Ra2Sr2Sb2O (I4/mmm) was studied in HSE06 hybrid DFT, where its calculated E_g^dir equals 1.10 eV, its bandgap calculated with spin–orbit coupling (SOC) equals 0.81 eV and its calculated min. direct gap (incl. SOC) equals 0.81 eV.
Within HSE06 hybrid DFT, Cd6TeSe5 (Pmm2) is found to have a calculated E_g^dir of 1.22 eV and a bandgap calculated with spin–orbit coupling (SOC) of 1.11 eV.
Sr₃Ga₂O₆ (R-3) was studied in HSE06 hybrid DFT, where its calculated E_g^dir equals 4.46 eV.
Within DFT (PBEsol), orthorhombic BaI2 (Pnma) is found to have a calculated E_g^dir of 3.15 eV.
Within HSE06+D3, In2SiPo (I-42d) is found to have a calculated E_g^dir of 0.53 eV, a density of 6.11 g/cm^3 and a formation energy with respect to competing phases of 141 meV/atom.
Within HSE06 hybrid DFT, RbKHgCl₄ (P2₁/m) is found to have a calculated E_g^dir of 4.11 eV, a bandgap calculated with spin–orbit coupling (SOC) of 4.10 eV and a calculated min. direct gap (incl. SOC) of 4.10 eV.
Within HSE06 hybrid DFT, Rb2CeSe3 (C2/m) is found to have a calculated E_g^dir of 1.91 eV and a bandgap calculated with spin–orbit coupling (SOC) of 1.83 eV.
Ra₂MnWO₆ (Fm-3m) was studied in HSE06 hybrid DFT, where its calculated E_g^dir equals 3.61 eV and its bandgap calculated with spin–orbit coupling (SOC) equals 3.57 eV.
When CuNbO3 (C2/m) is measured, the smallest direct gap is 2.09 eV (powder, diffuse reflectance) and the band gap is 2.0 eV. CuNbO₃ (C2/m) was studied in HSE06 hybrid DFT, where its calculated E_g^dir equals 2.25 eV and its bandgap calculated with spin–orbit coupling (SOC) equals 2.20 eV.
In the lab, Cu2ZnGeS4 (I-42m) shows a band gap of 2.25 eV (stannite, 300 K, direct) and a density of 4.354 g/cm³ (stannite, 300 K, X-ray). Within r2SCANh, stannite-type Cu₂ZnGeS₄ is found to have a calculated E_g^dir of 1.53 eV, a density of 4.41 g/cm^3 and a formation energy with respect to competing phases of 5 meV/atom.
NaPbClF2 (Cmcm) was studied in HSE06 hybrid DFT, where its calculated E_g^dir equals 5.68 eV, its bandgap calculated with spin–orbit coupling (SOC) equals 4.86 eV and its calculated min. direct gap (incl. SOC) equals 5.24 eV.
Rb₃CuO₂ (P2₁/c) was studied in HSE06 hybrid DFT, where its calculated E_g^dir equals 3.06 eV and its bandgap calculated with spin–orbit coupling (SOC) equals 3.05 eV.
Within HSE06 hybrid DFT, Ba₂BiSbO₆ (Fm-3m) is found to have a calculated E_g^dir of 4.02 eV.
ErCuW₂O₈ (P-1) was studied in HSE06 hybrid DFT (remark: 4f levels left out), where its calculated E_g^dir equals 2.54 eV, its bandgap calculated with spin–orbit coupling (SOC) equals 2.30 eV and its calculated min. direct gap (incl. SOC) equals 2.49 eV.
Within r2SCAN+rVV10, Rb3KTe2 (P-4m2) is found to have a calculated E_g^dir of 2.28 eV and a bandgap calculated with spin–orbit coupling (SOC) of 2.07 eV.
SrSF (Cmce) was studied in GW (G₀W₀@r2SCAN), where its calculated E_g^dir equals 4.39 eV, its spectral weight of the quasiparticle peak at the VBM equals 0.79, its quasiparticle renormalization factor Z at the CBM equals 0.80, its bandgap calculated with spin–orbit coupling (SOC) equals 3.88 eV and its calculated min. direct gap (incl. SOC) equals 4.39 eV.
ilmenite-type TiSnO3 (R-3) was studied in HSE06+D3, where its calculated E_g^dir equals 2.21 eV, its density equals 4.88 g/cm^3 and its formation energy with respect to competing phases equals 44 meV/atom.
Within r2SCAN+U+rVV10, CoU₂F₁₀·8H₂O (P2₁/c) is found to have a calculated E_g^dir of 1.08 eV and a bandgap calculated with spin–orbit coupling (SOC) of 0.88 eV.
Within HSE06 hybrid DFT, Y₆RuCl₁₀ (P-1) is found to have a calculated E_g^dir of 0.73 eV.
Within r2SCAN+rVV10, C₇H₈N₂O (P2₁) is found to have a calculated E_g^dir of 4.02 eV.
Within HSE06 hybrid DFT, weberite-type Y₃TaO₇ (C222₁) is found to have a calculated E_g^dir of 5.43 eV, a bandgap calculated with spin–orbit coupling (SOC) of 5.13 eV and a calculated min. direct gap (incl. SOC) of 5.37 eV.
Within HSE06 hybrid DFT, Na₂CaFeCl₆ (P1) is found to have a calculated E_g^dir of 4.02 eV.
Within r2SCAN meta-GGA, Ruddlesden-Popper Ba₂SnO₄ is found to have a calculated E_g^dir of 3.79 eV.
Within HSE06 hybrid DFT, PuTa₃O₁₀ (Fddd) is found to have a calculated E_g^dir of 4.34 eV.
Within r2SCAN+U, BiMnO(PO₄) (P-1) is found to have a calculated E_g^dir of 3.32 eV and a bandgap calculated with spin–orbit coupling (SOC) of 2.86 eV.
K₂LiRhH₆ (P-3m1) was studied in HSE06 hybrid DFT, where its calculated E_g^dir equals 4.46 eV and its bandgap calculated with spin–orbit coupling (SOC) equals 4.37 eV.
Within r2SCAN+rVV10, Rb₂TiPoS₂ (Cmcm) is found to have a calculated E_g^dir of 0.88 eV and a bandgap calculated with spin–orbit coupling (SOC) of 0.70 eV.
In experiments on CrI3 (C2/m), the optical gap is 1.14 eV (single crystal, 300 K, transmittance and reflectance). Within r2SCAN+U+rVV10, CrI₃ (C2/m) is found to have a calculated E_g^dir of 1.20 eV and a bandgap calculated with spin–orbit coupling (SOC) of 0.80 eV.
CdMoSbO₆ (P4₂nm) was studied in r2SCAN+U, where its calculated E_g^dir equals 1.94 eV and its bandgap calculated with spin–orbit coupling (SOC) equals 1.90 eV.
NaAlTe₂ (I-42d) was studied in HSE06 hybrid DFT, where its calculated E_g^dir equals 3.09 eV, its bandgap calculated with spin–orbit coupling (SOC) equals 2.91 eV and its calculated min. direct gap (incl. SOC) equals 2.91 eV.
Within HSE06 hybrid DFT, C₁₁H₁₄ClNO₂ (P2₁) is found to have a calculated E_g^dir of 5.23 eV and a bandgap calculated with spin–orbit coupling (SOC) of 5.10 eV.
GeB₃ (Imma) was studied in HSE06 hybrid DFT, where its calculated E_g^dir equals 2.34 eV, its bandgap calculated with spin–orbit coupling (SOC) equals 2.32 eV, its density equals 4.12 g/cm^3 and its formation energy with respect to competing phases equals -9 meV/atom.